DFT results

## NaGaGeSe3S [P1]
DFT (PBEsol) results
longitudinal speed of sound in a polycrystal: 2.971 km/s
transverse speed of sound in a polycrystal: 1.566 km/s
elastic Debye temperature: 175.0 K

## SrBiVO₅ [P1̄, No. 2], neutral O vacancy (site 4 of 5), supercell size: 32 atoms
HSE06 hybrid DFT results
mean outward shift of the defect site's first shell of neighbours: -0.131 Å
largest shift of a host atom: 0.534 Å

## La₂IrPd₃Al₄ [P4̄m2, No. 115]
r2SCAN meta-GGA results
states at Fermi level with spin-orbit coupling: 0.72 per eV per atom

## CuO [P42/mmc], P substituting for O, 25% P
PBEsol+DMFT results
largest lasting moment of a d shell in the paramagnet: 0.008 μB
largest instantaneous moment of a d shell: 0.476 μB

## CaMg₅Ag₆ [Immm, No. 71]
r2SCAN meta-GGA results
absorption of a small sphere in water (400 to 700 nm): 14 μm²/μm³
absorption of a small sphere in water (700 to 1350 nm): 2.0 μm²/μm³

## CaPd5Au2 [I4/mmm]
r2SCAN meta-GGA results
unscreened plasma energy of free electrons: 4.42 eV
plasmonic quality −ε1/ε2 at 633 nm: 0.34
sunlight absorbed by an opaque piece: 38 %
daylight through a 10 nm film: 31 %
width of hyperbolic range: 0.00 eV
mean interband ε2 from 800 to 2500 nm: 37

## V₆CrSi [Pm3̄, No. 200]
r2SCAN meta-GGA results
mean spins within spheres (Cr): 1.75 μB

## LaRhPt₄ [Cmmm, No. 65]
r2SCAN meta-GGA results
permittivity at 633 nm (ε1): -8.6
permittivity at 633 nm (ε2): 24

## orthorhombic VIr, [010] axis strained uniaxially by -1.2%
DFT (PBEsol) results
volume: 13.3 Å³/atom
experiment: unstrained VIr (Cmmm): volume = 13.67 Å³/atom (diffraction)

## KFe2OF5 [P4/mmm]
r²SCAN+U results
shear modulus: 52 GPa
Young's modulus: 134 GPa

## W2TiSi2C5 [R3m], +3% uniaxial strain along [0001]
DFT (PBEsol) results
lowest optical phonon at the zone centre (negative if imaginary): 45.07 cm⁻¹

## CuGe₄ [P3₁21, No. 152]
DFT (PBEsol) results
volume: 17.4 Å³/atom

## W (110) bonded to MgWO₄ (010)
r²SCAN+rVV10 results
remark: this method failed a lab check: a work of adhesion's change between two substrates
work of separation: 1.17 J/m²
work of adhesion (at most twice the metal's surface energy): 1.17 J/m²
contact angle: 134 degrees

## Sc3Co2Si3 [Cmcm]
r2SCAN meta-GGA results
mean Bader basin volume (Sc): 11.0 Å³
mean Bader basin volume (Co): 15.9 Å³
mean Bader basin volume (Si): 19.9 Å³

## AuAsO₄ [C2/c, No. 15], interstitial O
r²SCAN with HSE06 band edges results
remark: further charges may be stable
unpaired electrons (charge +1): 1
unpaired electrons (charge 0): 0.00
unpaired electrons (charge -1): 1

## KBe₂GaCl₆ [C2/c, No. 15]
r²SCAN+rVV10 results
mean Bader charge (K): 0.88 e
mean Bader charge (Be): 1.72 e
mean Bader charge (Ga): 0.78 e
mean Bader charge (Cl): -0.85 e

## calcium hafnate [R3̄c, No. 167]
r2SCAN meta-GGA results
remark: has imaginary modes; without LO-TO splitting
highest zone-center phonon frequency: 816 cm-1

## Na₂SrOsCl₈ [P2/m, No. 10]
r²SCAN+rVV10 results
electron density of states mass: 14 m_e
effective density of conduction states at 300 K: 1.3e+21 per cm³
distance to the next conduction band of its spin: 0.01 eV
hole mass: 38 m_e
hole density of states mass: 13 m_e
effective density of valence states at 300 K: 1.2e+21 per cm³

## Ba₃AlS₄Br [Pnma, No. 62]
r²SCAN+rVV10 results
rms displacement at 298 K (S, a): 0.119 Å
rms displacement at 298 K (S, b): 0.112 Å
rms displacement at 298 K (S, c): 0.119 Å
rms displacement at 298 K (Br, a): 0.108 Å
rms displacement at 298 K (Br, b): 0.127 Å
rms displacement at 298 K (Br, c): 0.122 Å

## Cd2ZnTe3 [P3m1], -0.5% biaxial strain in the (0001) plane
r2SCAN meta-GGA results
volume: 32.8 Å³/atom

## K₃Ce₃MgS₈ [R3̄m, No. 166]
r²SCAN+rVV10 results
spin polarisation of current: 100 %

## Zr₃Co [Cmcm, No. 63]
r2SCAN meta-GGA results
mean Bader charge (Zr): 0.64 e
mean Bader charge (Co): -1.92 e

## VNi₅ [C2/m, No. 12]
r²SCAN+rVV10 results
density of states within about 0.2 eV of the Fermi level: 1.000 states/eV per atom

## HfTa₂Nb₂W₁₂Os₂ [C2/m, No. 12]
r2SCAN meta-GGA results
energy above competing phases: 21 meV/atom
cohesive energy: 7.90 eV/atom
states at Fermi level: 0.30 per eV per atom

## manganese(III) hydrogen pyrophosphate [P2₁/c, No. 14]
r²SCAN+U results
calculated least direct gap: 2.16 eV

## MgCd₃Te₄ [Amm2, No. 38], antisite Te on the Cd sublattice, 2a position with (x, y, z) = (0, 0, 0.5)
r²SCAN+rVV10 with HSE06 band edges results
transition level above valence band (+2/+1): 0.25 eV
transition level below conduction band (+2/+1): 1.67 eV
transition level above valence band (+1/0): 0.55 eV
transition level below conduction band (+1/0): 1.36 eV
transition level above valence band (0/-1): 1.39 eV
transition level below conduction band (0/-1): 0.53 eV

## Sc5Co2Bi [P4/mmm]
r²SCAN+rVV10 results
shear modulus: 47 GPa
Young's modulus: 117 GPa

## Th2Zn17-type Gd₂Co₁₇
r2SCAN meta-GGA results
states at the Fermi level per eV per atom of its element (Gd 5d): 0.47
states at the Fermi level per eV per atom of its element (Gd 4f): 0.020
states at the Fermi level per eV per atom of its element (Co 3d): 0.80

## chalcopyrite zinc silicon arsenide, antisite As on the Zn sublattice, under the most favorable growth conditions for the defect
r²SCAN with HSE06 band edges results
formation energy with Fermi level in mid gap: 1.97 eV

## Ba₂AlRuO₆ [Fm3̄m, No. 225]
r2SCAN meta-GGA results
distance to the next valence band of its spin: 0.32 eV

## Sr₃Lu₂Si₃O₁₂ [Ia3̄d, No. 230], site: Sr
an estimate of Ce³⁺'s light (PBEsol ΔSCF and a learned potential's force constants, scaled to measurement) results
estimated energy of Ce³⁺'s 5d-4f emission: 2.30 eV

## SrLaMg₄ [F4̄3m, No. 216]
r2SCAN meta-GGA results
mean Bader charge (Sr): 1.18 e
mean Bader charge (La): 0.77 e
mean Bader charge (Mg): -0.49 e